DFT-PBEsol gives WMoPt2 in Pmm2, orthorhombic a lowest Γ-point phonon frequency excluding acoustic modes (imaginary reported as negative) of 94.39 cm^-1, a total EPC strength λ of 0.411 and an electronic mean free path at room temperature of 5.726 nm. DFT (r2SCAN) predicts that Na3HF2 in Immm, orthorhombic (under uniaxial strain of +1.6% in the [001] direction, other dimensions fixed) has a lowest Γ-point phonon frequency excluding acoustic modes (imaginary reported as negative) of 154.0 cm^-1, an average ε_∞ of 2.088 and a zero-frequency electronic refractive index (directional average) of 1.445. HSE12s predicts that the (110) surface of YSc2Ni3 in P4/mmm, tetragonal (9.0 Å thick film) has an electron work function of 3.3 eV. DFT (r2SCAN) predicts that SrRu2P2 in I4/mmm has a Ru quadrupolar coupling magnitude of 61.0 MHz, a highest Ru NQR frequency of 18.3 MHz, a V_zz at the P nucleus of -0.39 ×10²¹ V/m² and a quadrupole asymmetry parameter for phosphorus of 0.00. r2SCAN + spin-orbit coupling predicts that CB electrons in AuAlTe in C2/m, monoclinic (remark: The undoped crystal's own electrons and holes change the coefficient by 10 μV/K or more up to 10²¹ per cm³ at 300 K, up to 10²¹ at 600 K and up to 10²¹ at 900 K, and the second set's often at heavier doping and lower temperature too. Those values hang on the overlap, and on giving electrons and holes the same relaxation time. r2SCAN can close a real gap. HSE06 gives these bands no gap) has a max. power factor/τ (T = 300 K) of 5.4 ×10¹⁰ W/(m K² s), a max. power factor/τ (T = 600 K) of 20 ×10¹⁰ W/(m K² s) and a max. power factor/τ (T = 900 K) of 36 ×10¹⁰ W/(m K² s). r2SCAN+U gives K4MnO4 in P-1, triclinic a conduction-band effective mass at 2° from the a axis of 2.9 mₑ, an electron effective mass at 18° from the normal to the ac plane of 3.8 mₑ and an electron mass 13° off the ab-plane normal of 12 mₑ. DFT (r2SCAN) gives RhRuNbO6 in P-31c, trigonal a magnetic moment per atom of 0.2 μB/atom. DFT (r2SCAN) predicts that TiPdPtZn in F-43m, cubic has an unscreened Drude plasma frequency ħω_p of 4.23 eV, a lowest bulk plasmon energy of 12.39 eV, a plasmonic FOM (−Re ε/Im ε) at 633 nm of 0.11, a percentage of solar radiation absorbed by an opaque slab of 43 %, a visible light transmittance of a 10 nm film of 35 % and a mean interband ε″ (800–2500 nm) of 45. r2SCAN+rVV10 gives PdTe2(0001) [P-3m1] on RuAs2(010) [Pnnm] (remark: this method failed a lab check: work of separation) a work of separation of 0.80 J/m². DFT (r2SCAN) predicts that Y4Rh5In in P4/mmm, tetragonal has an Y 4d partial density of states at the Fermi level per eV per Y atom of 0.28, a Rh 4d partial density of states at the Fermi level per eV per Rh atom of 0.41, an In 5s partial density of states at the Fermi level per eV per In atom of 0.048 and an In 5p partial density of states at the Fermi level per eV per In atom of 0.30. r2SCAN + spin-orbit coupling predicts that CB electrons in Ba3SrSb2O9 in P-1, triclinic has a thermopower at 600 K for a doping level of 1e+18 cm⁻³ of -480 μV/K, a thermopower at 600 K for a doping level of 1e+19 cm⁻³ of -285 μV/K and a thermopower at 600 K for a doping level of 1e+20 cm⁻³ of -114 μV/K. r2SCAN+rVV10 predicts that C2H8Br3CdN in P21/c has a shear modulus of 5.9 GPa, a modulus of elasticity in tension of 15.6 GPa, a Poisson's ratio (μ) of 0.33, a volumetric mass density of 3.24 g/cm^3, a bulk modulus −V(∂P/∂V) of 13.6 GPa and a Ranganathan–Ostoja-Starzewski anisotropy index of 1.9. DFT (r2SCAN) predicts that ZrPd2Cd in Fm-3m, cubic has a σ_abs/V for a small spherical nanoparticle in water at λ = 400–700 nm of 16 μm²/μm³ and a σ_abs/V for a small spherical nanoparticle in water at λ = 700–1350 nm of 11 μm²/μm³. DFT (LDA) predicts that P4SeS in P-1, triclinic has a ΔE_mix vs. P21/m P2Se and P21/m P2S of -1.700 meV per atom and a highest Γ-point phonon frequency of the simulation cell of 471.5 cm^-1. DFT (r2SCAN) predicts that Ca3YPd8 in R3m, rhombohedral has a cell volume per atom of 19 Å^3/atom. PET-OMat-S (machine-learned potential) predicts that MgHgTe2 in R3m, rhombohedral has an average κ_L at room temperature of 2.051 W/(m·K), a phonon thermal conductivity κ_ph in the plane normal to c at room temperature of 2.222 W/(m·K), a c-axis phonon thermal conductivity κ_ph at room temperature of 1.711 W/(m·K) and a Tr(κ_L)/3 at room temperature with zero isotopic mass variance of 2.067 W/(m·K). hybrid DFT (HSE06) gives GeO2 in C2/m a magnetic moment per atom of 0.0 μB/atom. DFT (r2SCAN) gives SrCrTeO6 in P312, trigonal a ΔE_hull of 13 meV per atom, an E_coh of 4.79 eV/atom, a volumetric mass density of 4.93 g/cm^3 and a formation energy per atom including spin-orbit coupling of -2.049 eV/atom. r2SCAN+rVV10 predicts that Rb2MgSnTe4 in I-42m has a lattice thermal conductivity along the a axis at room temperature from the Boltzmann transport equation with r2SCAN of 0.92 W/(m·K), a lattice thermal cond. κ_latt ∥ b (T = 300 K, r2SCAN, Boltzmann eq.) of 0.92 W/(m·K), a lattice thermal conductivity along the c axis at room temperature (BTE, r2SCAN) of 1.78 W/(m·K), a κ-weighted median phonon MFP (r2SCAN, BTE, 300 K) of 14.7 nm, an isotope-pure κ_ph at room temperature, averaged over directions (BTE, r2SCAN) of 1.23 W/(m·K) and a τ_4ph⁻¹/τ_tot⁻¹ for heat-carrying modes (r2SCAN-BTE, T = 300 K) of 12.0 %. DFT (r2SCAN) predicts that GaAlAsSb in Pmm2, orthorhombic (biaxially strained by -1.5% in the (001) plane) has a lowest Γ-point phonon frequency excluding acoustic modes (imaginary reported as negative) of 75.60 cm^-1, an average κ_L at room temperature of 39.83 W/(m·K) and a Tr(κ_L)/3 at room temperature with zero isotopic mass variance of 40.57 W/(m·K). HISS predicts that Cu2CdSnSSe3 in Cm, monoclinic (+1% axial strain in the [010] direction) has a calculated energy gap of 1.3 eV. DFT (r2SCAN) gives ScNiRuSi2 in I-4m2, tetragonal a V_zz at the Sc nucleus of -1.17 ×10²¹ V/m², a quadrupole asymmetry parameter for scandium of 0.00, a Sc quadrupolar coupling magnitude of 6.24 MHz, a highest Sc NQR frequency of 1.34 MHz, a V_zz at the Ni nucleus of -0.04 ×10²¹ V/m² and a V_zz at the Ru nucleus of -1.16 ×10²¹ V/m². r2SCAN+rVV10 gives SrCoZnP in P4/nmm, tetragonal a magnetic moment on the cobalt atom of 0.54 μB. DFT (r2SCAN) predicts that La3Ni4Ga4 in I-43m, cubic has an ε_1 at 633 nm of -0.20 and a dielectric loss factor ε″ at 633 nm wavelength of 24. DFT (r2SCAN) predicts that the (110) surface of Hf5Rh4Zn in P4/mmm (9.3 Å film) has an electron work function of 4.1 eV. hybrid DFT (HSE06) gives zinc-blende InSb in F-43m, cubic (+1.2% axial strain in the [110] direction) (remark: doubtful: the gap is so narrow that the bands may be crossed or inverted) a calculated energy gap of 0.1 eV. When unstrained InSb (F-43m) is measured, the band gap is 0.16 eV. DFT (r2SCAN) gives Mn2Co3Ge in Cmmm, orthorhombic a compression modulus of 178 GPa. rVV10 gives Y2H2SeS3 in Pm (+0.75% uniaxial strain along [010]) a lowest Γ-point phonon frequency excluding acoustic modes (imaginary reported as negative) of 60.49 cm^-1. r2SCAN+rVV10 predicts that CoAl2O4(110) [Fd-3m] on GaAs(110) [F-43m] has a work of separation of 1.24 J/m², a smallest cross-interface atomic separation of 1.92 Å and an interface dipole of -0.17 eV. PET-OMat-S (machine-learned potential) gives HfZrLiCuSn4 in Pmm2, orthorhombic a formation energy from the elements of -0.3 eV/atom. hybrid DFT (HSE06) gives BaZrN2 in I-42d, tetragonal a calculated energy gap of 3.1 eV. Measurements on BaZrN2 (P4/nmm) find a band gap of 1.97 eV (polycrystal, optical absorption edge). GW (G0W0 from PBEsol) gives RbCuTe in P-6m2, hexagonal (with the lattice vectors of KCuTe) a calculated energy gap of 1.5 eV.